tetragonal Ba3Cu (#123)
functional: r2SCAN meta-GGA
mean Bader basin volume V_Bader of Ba: 48.7 Å³
mean Bader basin volume V_Bader of Cu: 39.2 Å³

cubic Ga4AsP3 (#215), hole-type charge carriers
functional: PBEsol on HSE06 bands + SOC
all-valley density-of-states mass m_DOS at 300 K: 0.75 m0
effective DOS at 300 K: 1.6 ×10¹⁹ per cm³
S (model, 1e18 cm⁻³, 300 K): 410 uV/K
modelled peak thermoelectric power factor at 300 K: 23 μW/(cm K²)
high-frequency relative permittivity: 9.80
static dielectric constant: 11.8

triclinic Ga5Al2Sb7 (#1), lead-on-gallium substitution (Pb_Ga) (site 1 of 3), 1 in 10
functional: TM
remark: doubtful: it includes the strain energy of another functional's geometry
substitutional energy: 1.3 eV

tetragonal K2ScSi4O10F (#87)
functional: r2SCAN meta-GGA
αe: 2.80
electron polaron binding energy: 189 meV
electron effective mass including polaronic renormalisation: 0.95 m0
Fröhlich electron-phonon coupling parameter for holes: 7.60
mean longitudinal optical phonon energy: 65 meV

CrSO4·3H2O (Cc)
functional: r2SCAN+U shifted to the HSE06 gap
absorption threshold for vertical transitions at α = 1 μm⁻¹: 5.58 eV
theoretical absorption onset relative to the band gap: 1.10 eV
absorption threshold for vertical transitions at α = 10 μm⁻¹: 7.82 eV
α at 589 nm (direct transitions only): 0.00 per μm
ideal solar cell efficiency for a 0.5 μm thick absorber with direct absorption only: 0.0 %

orthorhombic Bi2Fe4O9 (#55)
functional: r2SCAN meta-GGA
density ρ: 6.41 g cm⁻³
decomposition energy (negative if stable): -1 meV per atom
cohesive energy Ec: 4.81 eV per atom
expt.: density 6.51 g/cm³ (orthorhombic, ceramic)

rhombohedral RbEuCl3 (#161)
functional: HSE06 hybrid DFT
theoretical energy band gap: 3.1 eV

SrCoNiP2 (I-4m2)
functional: r2SCAN meta-GGA
normalized volume derivative of the magnetic moment, (V/M)(dM/dV): 0.75
bulk modulus (K): 85.4 GPa

Pm-3m YZn(110) on I41/amd SrCu2O2(100)
functional: r2SCAN+rVV10
minimum atom–atom distance between film and substrate: 2.09 Å
interface dipole: 1.11 eV

NiHfAs2, slab cut parallel to the (100) plane, about 10 Å thick (on the ordered crystal's own axes)
functional: DFT-LDA
density of states within about 0.2 eV of the Fermi energy: 0.705 states/eV per atom

MgIn5 (Cmmm)
functional: r2SCAN meta-GGA
resistivity–mean free path product along the worst axis: 11.1 ×10⁻¹⁶ Ω m²

orthorhombic BaMo4N6 (#25)
functional: r2SCAN meta-GGA
cell volume per atom: 12 Å3/atom

orthorhombic Nb2Co7 (#69)
functional: r2SCAN meta-GGA
density of electronic states at εF: 1.00 per eV per atom

Ni(001) in contact with Sr-terminated SrHfO3(101)
functional: r2SCAN+rVV10
remark: this method failed a lab check: a work of adhesion's change between two substrates
interface separation energy: 1.45 J/m2
interfacial work of adhesion (bounded above by 2γ of the metal): 1.45 J/m2
wetting angle θ: 120 degrees

rhombohedral Ge4SiC5 (#160), at 4 GPa
functional: GFN1-xTB (tight binding)
theoretical energy band gap: 0.0 eV

monoclinic BiIn2SnSe4 (#10)
functional: r2SCAN+rVV10
DOS at EF with SOC: 0.32 per eV per atom

monoclinic TiNbSe4 (#10)
functional: r2SCAN+D4
net spin moment: 0.0 μB per atom

monoclinic Ga3AlN4 (#8), vacancy on the nitrogen sublattice (V_N), site 2a at 0.44 0 0.77, in the growth that favours it most
functional: r2SCAN with HSE06 band edges
defect formation energy at mid-gap: 1.54 eV

TlIn2UI6 (R3)
functional: r2SCAN+U
cell volume per atom: 48 Å3/atom

triclinic Mg2SiGeP2As2 (#1), P1 order with 50% unlike pairs
functional: HSE06 hybrid DFT
enthalpy of formation: -0.4 eV per atom

Na2Cu2CaBi2 (R-3m)
functional: r2SCAN meta-GGA
enthalpy of formation: -0.4 eV per atom

trigonal Mn2FeIr (#152)
functional: r2SCAN meta-GGA
cell volume per atom: 13 Å3/atom

rhombohedral Na2Ag3Cd (#166)
functional: r2SCAN meta-GGA
minimum Ag–Cd interatomic distance: 2.83 Å
minimum Na–Ag interatomic distance: 3.31 Å

triclinic CuMgP2O7 (#2), at 300 K
functional: r2SCAN meta-GGA
lattice contribution to the thermal conductivity: 4.9 W/(m·K)
lattice contribution to thermal conductivity in the isotopically pure limit: 4.9 W/(m·K)
lattice thermal conductivity at a grain size of 100 nm: 3.5 W/(m·K)
lattice thermal diffusivity: 1.9 mm²/s
heat capacity at constant volume (Cv): 2.50 MJ/(m³ K)
heat-capacity-weighted anharmonic phonon linewidth as a percentage of frequency: 1.9

P6/mmm BaAg5(10-10) on C2/m Al2O3(100)
functional: r2SCAN+rVV10
remark: this method failed a lab check: work of separation
work of separation per unit area: 0.81 J/m2

rhombohedral Sc8P3Te4Se (#166)
functional: r2SCAN meta-GGA
plasma frequency: 2.93 eV
r.m.s. Fermi speed: 4.02 ×10⁵ m/s
ρλ: 24.8 ×10⁻¹⁶ Ω m²
min. plasma freq.: 1.77 eV
highest plasma frequency ωp in any direction: 3.37 eV
best-axis ρλ: 19.1 ×10⁻¹⁶ Ω m²

hexagonal lanthanum oxide, vacancy on the oxygen sublattice paired with a silicon-on-lanthanum substitution (V_O–Si_La)
functional: HSE06 hybrid DFT
total magnetization for charge state q = +3: 0 Bohr magnetons
total magnetization for charge state q = +2: 1 Bohr magnetons
total magnetization for charge state q = +1: 0 Bohr magnetons
total magnetization for charge state q = -1: 0 Bohr magnetons

trigonal Bi4GeTe7 (#164)
functional: r2SCAN+D3
enthalpy of formation: -0.2 eV per atom
expt.: formation enthalpy -191 kJ/mol (quantitative DTA)

RbSrNbO4 (P21/m)
functional: r2SCAN meta-GGA
4p orbital population per Rb atom (occupied states): 6.0
occupied Rb 4p band center relative to the valence band maximum: -8.78 eV
4d orbital population per Nb atom (occupied states): 2.7
occupied Nb 4d band center relative to the valence band maximum: -2.34 eV
2p orbital population per O atom (occupied states): 5.0
occupied O 2p band center relative to the valence band maximum: -1.18 eV

tetragonal MgMnPt4Au2N2 (#139)
functional: HSE06 hybrid DFT
remark: not the ground state
net spin moment: 0.4 μB per atom

Ca4Ni (Pm-3m)
functional: r2SCAN meta-GGA
mean Bader basin volume V_Bader of Ca: 27.2 Å³
mean Bader basin volume V_Bader of Ni: 64.4 Å³

rock salt niobium nitride, Ru at infinite dilution
functional: r2SCAN meta-GGA
remark: it replaces Nb
enthalpy of solution at saturation: 2.83 eV
solute relaxation volume: -1.3 Å³ per solute atom